DFT results

| Compound | Symmetry | Case | Method | Remark | Result | expt. |
|---|---|---|---|---|---|---|
| CaPdP₂O₇ | Imma, No. 74 | - | r²SCAN | - | volume per atom 12.6 Å³ per atom | - |
| Sr₂PbMnO₆ | P2₁/c, No. 14 | - | HSE06 | - | largest sphere-integrated Mn moment magnitude 2.68 Bohr magnetons | - |
| NiAs-type SnCu | P63/mmc | Ga substituting for Cu, 1 in 16 | SOGGA | doubtful | density of states N(E) averaged over approximately EF ± 0.4 eV 0.331 states/eV per atom | - |
| SrPtN | P4₂/mmc, No. 131 | - | r²SCAN | metallic, and in good metals electrons carry most of the heat | B/G 2.22; longitudinal wave speed cL 4.46 km s⁻¹; sound velocity vT (shear mode) 2.37 km s⁻¹; average sound speed v_avg 2.64 km s⁻¹; Debye temperature TD 296 K; minimum lattice thermal conductivity 0.72 W/m·K | - |
| Ta₂NbAsSb₂ | Amm2, No. 38 | - | TM | - | density of states N(E) averaged over approximately EF ± 0.2 eV 0.189 states/eV per atom | - |
| a-Co₅₆B₂₈Hf₁₀Ni₆ | - | - | r²SCAN | a learned potential made the glass | specific heat capacity in the harmonic approximation at 100 K 0.185 J/(g K); specific heat capacity in the harmonic approximation at 150 K 0.261 J/(g K); specific heat capacity in the harmonic approximation at 200 K 0.310 J/(g K); specific heat capacity in the harmonic approximation at 250 K 0.342 J/(g K); specific heat capacity in the harmonic approximation at 300 K 0.364 J/(g K); specific heat capacity in the harmonic approximation at 400 K 0.391 J/(g K) | - |
| ordered Hf₀.₅Ti₁.₅Pd | P4mm, No. 99 | - | r²SCAN | - | reflectivity (450 nm) 60 %; reflectivity (550 nm) 59 %; reflectivity (633 nm) 64 %; reflectivity (650 nm) 64 % | - |
| Ti₃Pd₅ | P4/mmm, No. 123 | -1.5% biaxial strain in the (001) plane | MACE-MPA-0 (machine-learned potential) | - | lowest zone-centre optic mode frequency (negative when imaginary) 65.33 cm⁻¹ | - |
| Zr₃C₂ | R3̄c, No. 167 | - | PET-OMAD-S (machine-learned potential) | - | lowest zone-centre optic mode frequency (negative when imaginary) 136.2 cm⁻¹ | - |
| ScNbRu2 | Fm-3m | - | r²SCAN | - | density of electronic states at εF 0.13 per eV per atom | - |
| Ba₂CrNbO₆ | Fm3̄m, No. 225 | - | PBEsol | not the ground state | bulk elastic modulus 174 GPa | - |
| Y₁₂Fe₆Sn | Im3̄, No. 204 | 119Sn Mössbauer spectrum | r²SCAN | - | δIS (Sn, rel. to CaSnO₃ or SnO₂) 1.65 mm/s; Sn quadrupole splitting 0.00 mm/s | - |
| half-Heusler MgCuBi | - | - | r²SCAN | - | zero-point volume expansion 0.56 % of volume; mean atomic volume Vat (T = 300 K) 21.81 Å³ per atom; crystal density (300 K) 7.53 g/cc; bulk modulus without zero-point or thermal effects 64 GPa; B(0 K) 63 GPa; B(300 K) 60 GPa | - |
| Sc₃S₄ | I4/mmm, No. 139 | - | r²SCAN | - | bulk elastic modulus 89 GPa | - |
| Sr₃RuN₃ | Cmcm, No. 63 | - | r²SCAN | - | density-of-states mass of conduction electrons 4.5 m₀; NC (300 K) 2.4e+20 cm⁻³; energy distance to the next-lowest conduction band with the same spin orientation 0.10 eV; effective mass (holes) 1.4 m₀; mdh* 2.2 m₀; effective density of states in the valence band at 300 K 8.2e+19 cm⁻³ | - |
| IrSb₃Se₃S₅ | Cm, No. 8 | - | HSE06 | - | density of states N(E) averaged over approximately EF ± 0.4 eV 0.337 states/eV per atom | - |
| NaTiF₄ | Pbcn, No. 60 | at 300 K | r2SCAN+U | - | single-grain lattice thermal conductivity κl (a axis, 100 nm grain) 2.2 W/m·K; single-grain lattice thermal conductivity κl (b axis, 100 nm grain) 2.7 W/m·K; phonon thermal conductivity in the c direction inside one 100 nm grain 1.4 W/m·K | - |
| PtCoO₂(011̄2)/SiC(110) (F4̄3m) stack | - | - | r2SCAN+rVV10 with HSE06 band edges | this method failed a lab check: a barrier's change between two metals on one substrate | electron barrier height 0.581 eV; hole barrier height 1.64 eV | - |
| Eu₂GeB₂O₈ | Pbcn, No. 60 | - | r²SCAN | - | energy above the convex hull 9 meV atom⁻¹; E_coh 6.07 eV per atom; theoretical density 6.16 g/cc | - |
| orthorhombic YFeO3 | Pnma | (121) surface | r2SCAN+U | - | surface ionization potential 6.02 eV | - |
| Re₂P | Pnma, No. 62 | - | r²SCAN | - | volume per atom 13.6 Å³ per atom | volume 13.62 Å³/atom (diffraction) |
| CdSnAs₂ | Amm2, No. 38 | - | r²SCAN | - | density of states N(E) averaged over approximately EF ± 0.4 eV 0.171 states/eV per atom | - |
| Ru₅Si₃(110) on top of CaI₂(0001) | - | - | r2SCAN+rVV10 | this method failed a lab check: work of separation | interfacial work of separation 0.477 J/m2 | - |
| CsK₂MnH₆ | I4/mmm, No. 139 | - | r²SCAN | - | spacing between the uppermost valence band and the next one of like spin 0.00 eV | - |